compound & space group & case & functional & remark & result & experiment \\
\hline
PaBi$_3$Tl$_3$Se$_8$ & R$\bar{3}$m, rhombohedral & - & r2SCAN+rVV10 & - & field gradient Vzz (Tl) -6.18 ×10²¹ V/m²; field gradient's asymmetry (Tl) 0.43; field gradient Vzz (Bi) 7.65 ×10²¹ V/m²; field gradient's asymmetry (Bi) 0.57; quadrupole coupling size (Bi) 78.1 MHz; highest NQR line (Bi) 12.7 MHz & - \\
film of hexagonal cadmium selenide (10$\bar{1}$0) on silicon carbide (110) (F$\bar{4}$3m) & - & - & r2SCAN+rVV10 with HSE06 band edges & - & valence offset (film less substrate) 0.816 eV; conduction offset (film less substrate) 0.0495 eV & - \\
amorphous 55.6TiO$_2$-11.1Al$_2$O$_3$-33.3TeO$_2$ (mol%) & - & - & r2SCAN+rVV10 & a learned potential made the glass; this method failed its lab check; its conductivities tend to be low & Allen-Feldman thermal conductivity at 300 K 0.845 W/(m K); thermal diffusivity at 300 K 0.365 mm²/s & - \\
CuLiKF$_6$ & C2/m, monoclinic & - & HSE06 & - & sizes of the largest moments within atomic spheres (Cu) 0.71 μB & - \\
Ir$_3$S$_8$ & R$\bar{3}$, rhombohedral & - & r2SCAN+SOC & - & density of states within about 0.4 eV of the Fermi level 0.228 states/eV per atom & - \\
SnZrS$_2$TeSe & Pm, monoclinic & 1 + 1 superlattice & r2SCAN+rVV10 & - & density of states within about 0.4 eV of the Fermi level 0.177 states/eV per atom & - \\
SnAu$_{14}$Pt & Amm2, orthorhombic & - & r2SCAN & - & states at the Fermi level 0.35 per eV per atom & - \\
BaSb$_2$O$_6$ & P$\bar{3}$1m, trigonal & - & PET-OMat-S (machine-learned potential) & - & volume 16 Å³ per atom & volume 15.59 Å³/atom (294 K, diffraction) \\
F-43m InP(100) on I41/amd Mg2NF(001) & - & - & r2SCAN+rVV10 & - & work of separation 1.21 J/m²; shortest distance across 2.23 Å; interface dipole 1.19 eV & - \\
Mn$_5$Ta$_4$Hf & P4/mmm, tetragonal & - & r2SCAN & - & resistivity times mean free path along worst axis 20.2 ×10⁻¹⁶ Ω m² & - \\
C$_{13}$H$_{10}$BrN$_3$ & P2$_1$, monoclinic & - & r2SCAN+rVV10 & - & electrons per atom (filled shells, Br 4p) 5.0; band centre from the valence band top (filled shells, Br 4p) -2.69 eV & - \\
HfScY$_2$As$_4$ & P2/m, monoclinic & - & r2SCAN & - & mean interband ε2 from 800 to 2500 nm 4.2 & - \\
Pt$_3$Ba$_4$O$_9$ & P1, triclinic & - & r2SCAN & - & hole mass (at 3° from a) 5.3 m_e; hole mass (at 11° from the normal to the ab plane) 31 m_e & - \\
Ca7TeBr12 & R-3 & - & r2SCAN+rVV10 & - & bulk modulus 19 GPa & - \\
Ca2ScC3 & Immm & on the lattice of Ca2ScO3 & HSE12 & - & theoretical band gap 0.0 eV & - \\
Tm$_3$CeS$_6$ & P2$_1$/m, monoclinic & - & r2SCAN & - & elastic constant (C11) 132 GPa; elastic constant (C12) 39.0 GPa; elastic constant (C13) 57.0 GPa; elastic constant (C22) 137 GPa; elastic constant (C23) 54.2 GPa; elastic constant (C33) 143 GPa & - \\
RuMn$_4$W$_5$(103) slab & P4/mmm, tetragonal & - & r2SCAN & - & work function 4.3 eV & - \\
Mn$_7$Cr$_2$Hf$_3$ & R$\bar{3}$m, rhombohedral & - & r2SCAN & - & formation energy 0.0 eV per atom & - \\
CsHgMoCl6 & P312 & - & r2SCAN with spin–orbit coupling & - & magnetic anisotropy constant -0.032 MJ/m³; magnetic anisotropy energy -0.058 meV per magnetic atom & - \\
CaMgVO4F & C2/c & - & r2SCAN & - & distance to the next valence band 0.00 eV & - \\
Na2CoNiO4 & C2/m & +1.8% shear strain between [100] and [010] & MACE-MPA-0 (machine-learned potential) & - & energy relative to the unstrained cell 0.556 meV/atom; shear stress 0.969 GPa & - \\
SnMnMgLaO$_6$ & Pc, monoclinic & - & r2SCAN+U and HSE06 & - & static dielectric constant 18 & - \\
arsenopyrite-type RhSb$_2$ & - & Se replacing Sb, site 4e at 0.16 0.14 0.83, in the growth that favours it most & r2SCAN with HSE06 band edges & - & formation energy with Fermi level in mid gap 0.36 eV & - \\
RhTi$_5$Sb$_2$(110) slab & I4/mcm, tetragonal & terminated by a half layer of Ti$_2$Sb$_2$, with 2 Ti beneath & r2SCAN & - & work function 4.1 eV & - \\